Simulation summary

compound  space group  case  theory  remark  result  experiment
A-type Sm2O3  -  absolute temperature 600 K  r2SCAN meta-GGA  -  κL ∥ a (within one 100 nm grain) 2.5 W m⁻¹ K⁻¹; phonon thermal conductivity in the b direction inside one 100 nm grain 2.5 W m⁻¹ K⁻¹; single-grain lattice thermal conductivity κl (c axis, 100 nm grain) 2.2 W m⁻¹ K⁻¹  -
Ni3IrGa  P21/c  -  r2SCAN meta-GGA  -  intraband plasma frequency 3.19 eV; root mean square (RMS) electron velocity on the Fermi surface 2.43 ×10⁵ m/s; ρλ 14.1 ×10⁻¹⁶ Ω m²; plasma frequency along the direction where it is lowest 2.87 eV; largest principal plasma frequency 3.54 eV; product of bulk resistivity and mean free path (ρ0λ) along the optimal axis 12.4 ×10⁻¹⁶ Ω m²  -
Sr3Ca  Pm-3m  -  r2SCAN meta-GGA  -  absorption cross section per particle volume (C_abs/V) for a small sphere immersed in water, 400 to 700 nm 79 μm²/μm³; absorption cross section per particle volume (C_abs/V) for a small sphere immersed in water, 700 to 1350 nm 6.9 μm²/μm³  -
La-terminated La2SiO5(010)–Ir(001) interface  -  -  r2SCAN+rVV10  -  interfacial distance 2.09 Å  -
Sr4Al6O12(SO4)  I-43m  -  r2SCAN meta-GGA  -  principal EFG component Vzz at the Sr site 8.03 ×10²¹ V/m²; asymmetry parameter η of the Sr EFG tensor 0.00; magnitude of CQ(Sr) 59.2 MHz; Sr NQR frequency ν_NQR (highest line) 9.87 MHz; principal EFG component Vzz at the Al site 1.07 ×10²¹ V/m²; asymmetry parameter η of the Al EFG tensor 0.00  -
KCd2GaO4  I-42m  -  r2SCAN meta-GGA  -  number of electrons in occupied 3p states per K atom 6.0; mean energy of the filled potassium 3p states measured from the valence band edge -11.57 eV; number of electrons in occupied 4d states per Cd atom 9.9; mean energy of the filled cadmium 4d states measured from the valence band edge -6.58 eV; number of electrons in occupied 4s states per Ga atom 0.5; mean energy of the filled gallium 4s states measured from the valence band edge -4.73 eV  -
amorphous La0.8Al0.2O1.29N0.14 on 4H-SiC  -  -  r2SCAN with hybrid band edges  a learned potential made the glass; this method failed a lab check: barrier for electrons  CBM of La0.8Al0.2O1.29N0.14 relative to 4H-SiC 0.24 eV  -
Ta4Au  I4/m  +2% biaxial strain in the (110) plane  r2SCAN meta-GGA  -  unit-cell parameter c 3.561 Å; D_calc 16.83 g/cm3; ⟨dNN⟩ 2.839 Å; shortest Au nearest-neighbour distance 2.894 Å; longest Au–neighbour distance in the first coordination sphere 3.561 Å; relative change in the (110) interplanar spacing -2.172 %  -
CdS  R3m  (01-12) surface, ending in half a plane of Cd over S, from the bulk band edges  r2SCAN+rVV10  -  surface IP 6.53 eV  CdS (P63mc): surface ionisation energy 7.26 eV (photoemission)
defect chalcopyrite ZnGa2Te4  -  V(Ga), crystallographic site 2b, atomic coordinates (0, 0, 0.5)  r2SCAN+rVV10 with HSE06 band edges  -  ZPL of the conduction-band-to-defect transition (initial charge state -2) 0.59 eV; lattice relaxation energy for electron capture by the -2 charge state 0.18 eV; mean energy of the phonons coupled to electron capture by a center of charge -2 16 meV; HR factor S, lower limit (e⁻ capture, charge state -2) 10.8; classical energy barrier to non-radiative electron capture by the defect in charge state -2 0.24 eV; free-to-bound emission peak (radiative electron capture, initial q = -2) 0.41 eV  -
ScNbS4  C2/m  -  HSE06 with spin–orbit coupling  -  intrinsic σ/τ at room temperature 0.0046 ×10¹⁸ per Ω m s; intrinsic σ/τ at 600 K 0.32 ×10¹⁸ per Ω m s; intrinsic σ/τ at 900 K 1.8 ×10¹⁸ per Ω m s  -
Sc2VTe4  Cm  -  HSE06 hybrid DFT  -  ion-clamped dielectric constant 10.5; refractive index 3.24; birefringence 0.225; electronic zero-frequency reflectivity R(0) 0.279; αel 34.8 Å³ per formula unit  -
Ge4Si3  I-4m2  neutral Ge(Si) (site 2 of 3), 70-atom simulation cell, Si-rich chemical potentials  DFT-LDA  doubtful: it includes the strain energy of another functional's geometry  energy of formation -0.07 eV  -
BaSrSn6  P-6m2  -  r2SCAN meta-GGA  -  magnitude of CQ(Sr) 9.86 MHz; Sr NQR frequency ν_NQR (highest line) 1.64 MHz  -
MoO3  Pc  -  r2SCAN and r2SCAN+rVV10  signs depend on the cell's orientation  r42^el 2.24 pm/V; r62^el -2.93 pm/V; r33^el 2.46 pm/V; r53^el -3.03 pm/V; r23^el 2.37 pm/V; r13^el 1.75 pm/V  -
VN(100) (Fm-3m)/La2O3(0001) (P-3m1)  -  -  r2SCAN+rVV10  -  closest atomic contact across the interface 2.06 Å; interfacial dipole energy 0.53 eV  -